DFT results

crystal  symmetry  functional  result
SrAlSiN₃  P2₁  an estimate of Ce³⁺'s light (PBEsol ΔSCF and a learned potential's force constants)  estimated Stokes shift of the Ce³⁺ emission 0.39 eV; estimated bandwidth of each component of the Ce³⁺ emission doublet at 300 K 250 meV
Ac₂NiNpO₈  P-1  r²SCAN+U  magnetic moment per atom 0.08 Bohr magnetons per atom